DFT results

| Crystal | Space group | System | Functional | Electronic specific-heat coefficient γ [mJ/(mol K²)] | lab value |
|---|---|---|---|---|---|
| MoW3 | P4/mmm | - | PBEsol+DMFT | 5.004 | - |
| Cu5Al | - | (10-10) film, about 8 Å thick ({11-20} on the underlying hexagonal axes), with Co for the outermost Cu | PBEsol+DMFT | 122.88 | - |
| Rh4Pt | R-3m | on the lattice of Rh4Ni | PBEsol+DMFT | 16.180 | - |
| LaCo | P63/mmc | +1% biaxial strain in the (0001) plane | PBEsol+DMFT | 16.804 | - |
| Fe2TeSeS2 | Pm | - | PBEsol+DMFT | 1.848 | - |
| GdCoPbSi2 | Fmm2 | - | PBEsol+DMFT | 3.805 | - |
| HfZrFe4 | P-3m1 | - | PBEsol+DMFT | 70.62 | - |
| LuCr2Si2 | I4/mmm | - | PBEsol+DMFT | 40.205 | - |
| CrMoAs2 | Pmc2_1 | - | PBEsol+DMFT | 15.720 | - |
| nickel ditelluride (NiTe2) | Pnnm | - | PBEsol+DMFT | 4.317 | NiTe2 (P-3m1): Sommerfeld coefficient 5.7 mJ/(mol K²) (at low temperatures, from the heat capacity, on a single crystal) |
| Pt5PdCu6(001) surface | P2/m | 13.0 Å film | PBEsol+DMFT | 24.98 | - |
| Sc3Pd2Ni | P4/mmm | - | PBEsol+DMFT | 8.928 | - |
| TaRh | P4/mmm | - | PBEsol+DMFT | 3.430 | - |
| Co2Al5(11-20) surface | R-3m | 5.5 Å film | PBEsol+DMFT | 41.608 | - |
| Nb3Pt5 | P4/mmm | - | PBEsol+DMFT | 12.456 | - |
| NiAu2In | P4/mmm | - | PBEsol+DMFT | 9.316 | - |